When monoclinic Ag₂RuF₆ [C2/m] is calculated with r2SCAN, the TDDFT absorption depth at 30.4 nm is 13.3 nm, the TDDFT absorption depth at 58.4 nm is 11.7 nm, the 30.4 nm reflectivity calculated with time-dependent DFT is 1 % and the 58.4 nm reflectivity calculated with time-dependent DFT is 3.66 %.
We ran WC on Ti2Cu3 [C2/m] (on the lattice of Ti2Pd3) and found that its electronic density of states near the Fermi level (within about 0.2 eV) is 1.190 states/eV per atom.
When tiemannite (HgSe) is calculated with CHGNet 0.3.0 (machine-learned potential), the atomic volume is 30.9 Å^3/atom. Measurements on it find a volume of 27.98 Å³/atom (diffraction).
When Ca5Pd6Ge6 [Im-3m] is calculated with r2SCAN, the formation energy is -0.82 eV atom⁻¹.
We ran r²SCAN + spin-orbit coupling on monoclinic GaTe and found that its intrinsic carrier conc. (T = 600 K) is 2.5e+14 per cm³ and its intrinsic carrier conc. (T = 900 K) is 3.5e+16 per cm³.
When orthorhombic PdAgO₂ [Pmmm] (+1% biaxial strain in the (001) plane) is calculated with PBEsol, the lowest Γ-point phonon frequency excluding acoustic modes (imaginary reported as negative) is 116.7 cm^-1.
We ran r²SCAN with HSE06 band edges on antisite tin on the titanium sublattice in tetragonal TiSnO₄ [I4₁md] (in the growth that favours it most) (remark: Its formation energy is below zero at every Fermi level, so either the crystal takes up this defect in bulk, or a competing phase that would limit it isn't listed) and found that its midgap formation energy is -0.20 eV.
When rhombohedral BaGe₇P₁₂ [R-3] is calculated with r2SCAN, the bulk modulus is 50 GPa.
When K2Ni2HfSe4 [P-1] is calculated with r2SCAN, the net magnetization is 0.00 μ_B/atom.
We ran r²SCAN+rVV10 on tetragonal Fr₂TlBr₄ [I4/mmm] and found that its EFG V_zz (Fr) is -3.26 ×10²¹ V/m², its quadrupole asymmetry parameter for francium is 0.00, its EFG V_zz (Tl) is 3.62 ×10²¹ V/m² and its quadrupole asymmetry parameter for thallium is 0.00.
We ran r²SCAN+rVV10 on C4H6Cl4N2Te [P-1] and found that its formation energy relative to the convex hull is 273 meV/atom, its E_coh is 3.91 eV atom⁻¹, its calculated density is 2.22 g cm⁻³ and its E_form (SOC) is -0.247 eV atom⁻¹.
We ran r2SCAN on monoclinic La₂Rh₂Al₃ [C2/m] and found that its EFG V_zz (La) is -14.9 ×10²¹ V/m², its quadrupole asymmetry parameter for lanthanum is 0.66, its size of the La NMR quadrupolar coupling C_Q is 74.1 MHz, its highest La NQR frequency is 15.2 MHz, its EFG V_zz (Rh) is 12.0 ×10²¹ V/m² and its quadrupole asymmetry parameter for rhodium is 0.32.
When rhombohedral Cu₂CrTi₃S₈ [R-3m] is calculated with r2SCAN, the partial DOS of Cu 3d states at E_F per eV and Cu atom is 0.077, the partial DOS of Cr 3d states at E_F per eV and Cr atom is 0.17, the partial DOS of Ti 3d states at E_F per eV and Ti atom is 1.14 and the partial DOS of S 3p states at E_F per eV and S atom is 0.078.
When monoclinic Cu₂O(SO₄) [C2/m] is calculated with optB86b-vdW, the computed VBM–CBM gap is 0.26 eV.
We ran r2SCAN on tetragonal ScFeSi [I4/mmm] and found that its mean interband ε″ (800–2500 nm) is 33.
When orthorhombic Sr₂YZn₄Si₄ [Immm] is calculated with r2SCAN, the ρλ along the worst axis is 56.8 ×10⁻¹⁶ Ω m².
When rhombohedral Mg₃MnCl₈ [R-3m] is calculated with r²SCAN+U+rVV10, the in-plane (ab) hole effective mass is 1.9 m_e and the hole effective mass along the c axis is 2.9 m_e.
We ran r²SCAN+rVV10 on Cs3Ba2USe6 [C2/m] and found that its atomic volume is 37.3 Å^3/atom.
When monoclinic Ti₈TaNb₂ [C2/m] is calculated with r2SCAN, the ρλ along the worst axis is 16.3 ×10⁻¹⁶ Ω m² and the spin polarization of the current is 3 %.
When LiIn(IO3)4 [P-1] is calculated with r²SCAN and r²SCAN+rVV10, the largest ω_LO among the polar modes is 849 cm^-1.
We ran r²SCAN+U on monoclinic BaDyFe₄O₇ [P2₁] (remark: 4f levels left out; 4f moments left out) and found that its linear pressure coefficient of E_g is -15.2 meV/GPa, its computed change in band gap per unit volumetric strain is 1.76 eV, its computed logarithmic volume derivative of the minimum direct bandgap is 1.25 eV, its fractional change in magnetic moment per fractional change in volume is 0.11 and its bulk modulus B is 116 GPa.
When the (100) surface of monoclinic SrFeP₂O₇ [P2₁/c] (outermost layer SrO, subsurface PO, from the bulk band edges) is calculated with HSE06, the E_vac − E_VBM is 4.40 eV.
When conduction electrons in cubic Ba₂BiSbO₆ [Fm-3m] is calculated with r²SCAN + spin-orbit coupling, the thermopower S with 1e+18 carriers/cm³ at 300 K is -483 μV/K, the thermopower S with 1e+19 carriers/cm³ at 300 K is -288 μV/K, the thermopower S with 1e+20 carriers/cm³ at 300 K is -118 μV/K and the thermopower S with 1e+21 carriers/cm³ at 300 K is -35 μV/K.
When amorphous Hf65Si35 oxynitride with 50% N is calculated with r²SCAN+rVV10 (remark: a learned potential made the glass), the harmonic phonon specific heat at 500 K is 0.368 J/(g K) and the harmonic phonon specific heat at 600 K is 0.385 J/(g K).